Computed values

Task: estimate the r²SCAN result for orthorhombic CuV3 (space group Cmmm, #65).
Answer: Δ_SC 0.66 meV, spread in the pairing gap Δ 55 %, superconducting London penetration depth 48 nm, SC coherence length (ξ) 78 nm, electronic specific heat coefficient γ including electron-phonon enhancement 13 mJ/(K² mol of formula units) and spin-summed Fermi-level DOS 0.87 per eV per atom

Q: What does r²SCAN give for orthorhombic CuGe2SiAs4 (space group Fmm2, #42)?
A: The Cu-3d N(E_F) per eV per Cu atom is 0.062, the Ge-4s N(E_F) per eV per Ge atom is 0.17, the Ge-4p N(E_F) per eV per Ge atom is 0.19, the Si-3p N(E_F) per eV per Si atom is 0.070, the As-4s N(E_F) per eV per As atom is 0.043 and the As-4p N(E_F) per eV per As atom is 0.19.

Task: estimate the r2SCAN+rVV10 with HSE06 band edges result for interstitial iodine (I_{i}) in monoclinic Tl2Rb3I5 (space group C2/m, #12).
Answer: number of unpaired electrons per defect of charge +1 0.00, number of unpaired electrons per defect of charge 0 1 and number of unpaired electrons per defect of charge -1 0.00

Task: estimate the r2SCAN+U result for monoclinic UAcSr2O6 (space group P2_1/c, #14).
Answer: E_above_hull 21 meV atom⁻¹ and ρ 7.23 g/cm³

Q: What does r2SCAN+rVV10 give for K2CrNpSe4 (space group P2/m)?
A: The density of states at the Fermi energy is 0.24 per eV per atom.

Task: estimate the r2SCAN+U shifted to the HSE06 gap result for monoclinic V2S3O12 (space group C2/c, #15).
Answer: n(0) 1.78, optical dielectric constant 3.17, index of refraction at 589 nm 1.82, zero-frequency electronic birefringence Δn(0) 0.071, birefringence (λ = 589 nm) 0.086 and Abbe coefficient 21

Q: What does r²SCAN give for the (130) surface of Ti4O5 (space group I4/m)?
A: The work function Φ is 2.15 eV.

Task: estimate the r²SCAN result for monoclinic GaRhLa3 (space group C2/m, #12).
Answer: compression modulus 45 GPa

Q: What does r2SCAN+rVV10 give for Ru(10-11) grown on Bi2Se3O10(110) (remark: this method failed a lab check: work of separation)?
A: The work of separation is 1.09 J/m2.

Task: estimate the r²SCAN result for rhombohedral AlCr2C (space group R3m, #160).
Answer: fractional change in magnetic moment per fractional change in volume 2.04 and B 166 GPa
Experiment gives AlCr2C (P63/mmc) a bulk modulus of 165 GPa (powder, synchrotron X-ray diffraction in diamond-anvil cell).

Q: What does r²SCAN give for an orthorhombic Ga3SmSrO7(131) slab (space group Cmm2, #35) (remark: may be polar)?
A: The surface energy per unit area is 1.28 J/m2.

Q: What does r²SCAN give for tetragonal Pt2CaB2C (space group I4/mmm, #139)?
A: The ρλ along the worst axis is 30.0 ×10⁻¹⁶ Ω m².

Task: estimate the r²SCAN result for monoclinic La2Si2O7 (space group C2/m, #12).
Answer: formation energy -3.43 eV/atom

Task: estimate the r²SCAN result for cubic Sc6YSe8 (space group Fm-3m, #225).
Answer: free-carrier plasma energy without interband screening 4.13 eV, lowest plasmon energy 1.92 eV, spectral width of the transmission window above the plasmon 0.00 eV, α_s (opaque sample) 51 %, daylight transmission at 10 nm thickness 90 % and average interband dielectric loss factor ε″ over the 800–2500 nm band 4.4

Task: estimate the r²SCAN result for rhombohedral InZn3Sc4 (space group R-3m, #166).
Answer: total magnetic moment per atom 0.00 μB per atom

Q: What does r2SCAN+rVV10 give for BaAg2SiTe3Se (space group P1)?
A: The average volume per atom is 30.0 Å3/atom.

Q: What does r²SCAN give for a rhombohedral MnMg2BiO6(2-1-13) slab (space group R3, #146) (Mg termination above O, from the bulk band edges)?
A: The surface EA is 5.65 eV.

Task: estimate the r²SCAN result for orthorhombic Al3Au4Sc2 (space group Cmce, #64).
Answer: electric field gradient V_zz at Sc 1.93 ×10²¹ V/m², electric field gradient asymmetry η at the scandium nucleus 0.68, size of the Sc NMR quadrupolar coupling C_Q 10.3 MHz and highest-frequency Sc NQR line 2.09 MHz

Q: What does r2SCAN+rVV10 give for monoclinic Ga4InAs5 (space group P2_1, #4)?
A: The compression modulus is 71 GPa.

Task: estimate the r²SCAN result for melt-quenched amorphous Co0.82C0.07B0.06P0.05 (remark: a learned potential made the glass).
Answer: harmonic specific heat at 500 K 0.463 kJ/(kg K) and harmonic specific heat at 600 K 0.470 kJ/(kg K)

Task: estimate the r2SCAN+DMFT at 600 K with a fixed double counting result for tetragonal PdLi22Te12 (space group P-4m2, #115) (double counting: fixed, bands: r2scan, kelvin: 600).
Answer: DMFT magnetic-ion character of the band-edge states (lesser of the two edge values, 0 if there is no gap or a broad band defines it) 0.00 %

Task: estimate the HSE06 result for SnSb2Te4 (space group P63mc).
Answer: calculated lowest direct bandgap 0.53 eV

Task: estimate the r2SCAN+rVV10 result for monoclinic Bi2Pd4Sr3 (space group C2/m, #12).
Answer: imaginary part of the interband dielectric function at 0.5 eV 12, imaginary part of the interband dielectric function at 0.75 eV 18, imaginary part of the interband dielectric function at 1 eV 22, imaginary part of the interband dielectric function at 1.25 eV 19, imaginary part of the interband dielectric function at 1.5 eV 21 and imaginary part of the interband dielectric function at 2 eV 16

Task: estimate the r²SCAN result for a hexagonal In2CaP2(20-21) slab (space group P6_3/mmc, #194) (remark: may be polar).
Answer: surface energy per unit area 0.84 J/m2